First-principles data

| Crystal | Symmetry | System | Theory | Remark | Result | experimental value |
|---|---|---|---|---|---|---|
| Pb5SnS5Te | P3m1 | neutral Li interstitial, 36-atom cell | r2SCAN+rVV10 | - | calculated widest gap in the density of states around EF 0.316 eV; calculated highest occupied to lowest unoccupied eigenvalue gap 0.000 eV | - |
| Al₅Ga₃P₅Sb₃ | Pmm2, #25 | substitutional boron on the aluminum site (site 2 of 5), 1 of 10 replaced | PBEsol | - | calculated widest gap in the density of states around EF 0.337 eV; calculated highest occupied to lowest unoccupied eigenvalue gap 0.337 eV | - |
| Ba₃O₉PbTi₂ | P-3m1, #164 | neutral lead on the titanium site, calculated in a cell of 30 atoms | r2SCAN | - | calculated widest gap in the density of states around EF 2.023 eV; calculated highest occupied to lowest unoccupied eigenvalue gap 2.023 eV | - |
| Bi₂S₃ | P-1, #2 | neutral sulfur vacancy (4-fold site), calculated in a cell of 30 atoms | LDA | - | calculated widest gap in the density of states around EF 0.634 eV; calculated highest occupied to lowest unoccupied eigenvalue gap 0.634 eV | undoped Bi2S3 (orthorhombic, Pnma): band gap = 1.3 eV |
| AlCrS₄Zn | Imma, #74 | substitutional silicon on the aluminum site, 1 of 4 replaced | HSE06 | doubtful: the moment doesn't fit the electron count, so bands are partly filled on this k-mesh | calculated widest gap in the density of states around EF 1.414 eV; calculated highest occupied to lowest unoccupied eigenvalue gap 0.000 eV; total magnetic moment per cell 11.25 Bohr magnetons; maximum site-projected spin moment 2.878 Bohr magnetons | - |
| Ca₃Ga₂O₆ | I4/mmm, #139 | substitutional nitrogen on the oxygen site (2-fold site), dopant: N, 4.17% | HSE06 | - | calculated widest gap in the density of states around EF 2.318 eV; calculated highest occupied to lowest unoccupied eigenvalue gap 2.318 eV; total magnetic moment per cell 1 Bohr magnetons; maximum site-projected spin moment 0.651 Bohr magnetons | - |
| CdHg7Te8 | Cm | Se substituting for Te (site 3 of 8), 1 in 24 | CAM-B3LYP | - | calculated widest gap in the density of states around EF 2.045 eV; calculated highest occupied to lowest unoccupied eigenvalue gap 2.045 eV | - |
| HNiOCl | Cm | - | HSE06 | - | calculated widest gap in the density of states around EF 4.393 eV; calculated highest occupied to lowest unoccupied eigenvalue gap 4.393 eV; maximum site-projected spin moment 1.710 Bohr magnetons | - |
| Mg₄PbSe₅ | Imm2, #44 | - | LAK | - | calculated widest gap in the density of states around EF 1.968 eV; calculated highest occupied to lowest unoccupied eigenvalue gap 1.968 eV | - |
| hexagonal InGaO3 | P63/mmc | - | HSE06 | - | calculated widest gap in the density of states around EF 3.309 eV; calculated highest occupied to lowest unoccupied eigenvalue gap 3.309 eV | InGaO3 (β-Ga2O3 type, C2/m): band gap = 3.3 eV (approximate) |
| S | P2₁2₁2₁, #19 | neutral lattice vacancy (site 1 of 4), calculated in a cell of 32 atoms | LDA | - | calculated widest gap in the density of states around EF 1.616 eV; calculated highest occupied to lowest unoccupied eigenvalue gap 1.616 eV | undoped S (Fddd): band gap = 2.6 eV (300 K) |
| Ga3Al2As5 | Cm | P substituting for As (site 1 of 5), 1 in 15 | evGW0@r2SCAN | - | calculated widest gap in the density of states around EF 1.805 eV; calculated highest occupied to lowest unoccupied eigenvalue gap 1.805 eV | Al0.40Ga0.60As (alloy, F-43m): band gap = 1.92 eV (film, 296 K, band-edge photoluminescence peak energy, composition by AES) |
| Ga2Te5 | I4/m | Al substituting for Ga, 1 in 16 | HSE06 | - | calculated widest gap in the density of states around EF 1.669 eV; calculated highest occupied to lowest unoccupied eigenvalue gap 1.669 eV | Ga2Te5 (I4/m): smallest direct gap = 1.36 eV (film, optical absorption corrected for scattering) |
| AgC₂Cs | P4₂/mmc, #131 | neutral hydrogen interstitial defect, calculated in a cell of 32 atoms | DD-r2SCANH | doubtful | calculated widest gap in the density of states around EF 2.556 eV | - |
| Bi2Ge3O9 | P63/m | Sr substituting for Bi, 1 in 4 | DSH | - | calculated widest gap in the density of states around EF 3.468 eV; total magnetic moment per cell 1 Bohr magnetons; maximum site-projected spin moment 0.219 Bohr magnetons | - |
| Se₂SnZn | Pmmn, #59 | neutral tin on the zinc site, calculated in a cell of 32 atoms | HSE06 | - | calculated widest gap in the density of states around EF 0.673 eV; calculated highest occupied to lowest unoccupied eigenvalue gap 0.673 eV | - |
| In3Al4P6As | Cm | B substituting for Al (site 3 of 4), 1 in 12 | LC-ωPBE+SOC | - | calculated widest gap in the density of states around EF 6.262 eV; calculated highest occupied to lowest unoccupied eigenvalue gap 6.262 eV | - |
| Ag₃KRb₂Sb₂ | R-3m, #166 | - | HSE06 | - | calculated widest gap in the density of states around EF 1.841 eV; calculated highest occupied to lowest unoccupied eigenvalue gap 1.841 eV | - |
| Cu₂S₄SiZn | Pmn2₁, #31 | substitutional indium on the zinc site, 1 of 4 replaced | HSE06 | - | calculated widest gap in the density of states around EF 1.012 eV; calculated highest occupied to lowest unoccupied eigenvalue gap 0.552 eV; total magnetic moment per cell 1 Bohr magnetons; maximum site-projected spin moment 0.261 Bohr magnetons | undoped Cu2S4SiZn (wurtz-stannite, Pmn21): band gap = 2.99 eV (indirect, E perpendicular to c, extrapolated to 0 K) |
| BaO₄W | C2/c, #15 | substitutional palladium on the tungsten site, 1 of 4 replaced | HSE06 | - | calculated widest gap in the density of states around EF 2.797 eV; calculated highest occupied to lowest unoccupied eigenvalue gap 2.488 eV | - |
| HfPtS₆Zr | P3m1, #156 | - | HSE06+D3(BJ) | - | calculated widest gap in the density of states around EF 1.254 eV; calculated highest occupied to lowest unoccupied eigenvalue gap 1.254 eV | - |
| beta-InSe | P63/mmc | Ta substituting for In, 1 in 16 | DD-RSH-CAM | doubtful | calculated widest gap in the density of states around EF 1.028 eV | undoped InSe (P63/mmc): band gap = 1.28 eV |
| Cs₂F₆GaRb | Fm-3m, #225 | - | DSH | - | calculated widest gap in the density of states around EF 12.31 eV; calculated highest occupied to lowest unoccupied eigenvalue gap 12.31 eV | - |
| CsCuBr3 | C2221 | Ag substituting for Cu, 1 in 8 | HSE06 | - | calculated widest gap in the density of states around EF 3.280 eV; calculated highest occupied to lowest unoccupied eigenvalue gap 0.668 eV | undoped CsCuBr3 (orthorhombic, face-sharing octahedral dimers, C2221): band gap = 1.8 eV (powder, 300 K, diffuse reflectance UV-Vis) |